crystal & space group & case & experiment & theory & remark & result \\
\hline
Ca4 Cl5 P1 & C2/m & uniaxial strain ε = +1% along [100] & - & WC & - & strain-induced change in total energy 0.504 meV atom⁻¹; σ (uniaxial, tension positive) 0.588 GPa \\
As1 B2 Ga2 N3 & R3m & - & - & PBEsol & - & formation enthalpy -0.34 eV per atom \\
Ca1 Ni2 Pt3 & P6/mmm & - & - & r2SCAN & The state that began with all its spins parallel has lost its moments, and lies 13 meV per spin above this order in r2SCAN, which is far less than parallel spins do in the model. So its spins don't follow the model, and none of these values can be relied on & average on-site plus induced spin moment μ_s per Ni 0.52 μ_B \\
C7H7BrN2O & P-1 & - & volume = 10.96 Å³/atom (295 K, diffraction) & r2SCAN+rVV10 & - & average volume per atom 10.3 A^3/atom \\
Al1 Cu2 Mg1 Te4 & I-42m & - & - & r2SCAN+rVV10 & - & average partial charge on copper by Bader partitioning 0.25 e; average partial charge on magnesium by Bader partitioning 1.59 e; average partial charge on aluminum by Bader partitioning 1.96 e; average partial charge on tellurium by Bader partitioning -1.01 e \\
amorphous LaAlO3 & - & B on Al's site & - & HSE06 & this method failed its lab check; a learned potential made the glass & std. dev. of the +1/0 charge transition level (above VBM, over sites) 0.25 eV \\
YInSe3 & R3m & - & - & r2SCAN + spin-orbit coupling & - & energy separation between the VBM and the split-off band 0.37 eV; energy separation of the spin-split valence bands 0.00 meV; conduction band spin-splitting energy 10 meV; linear spin-splitting coefficient of the conduction band 0.38 eV Å \\
Sr23Ca8AgO32 & P4/mmm & - & - & r2SCAN & - & formation enthalpy -2.90 eV per atom \\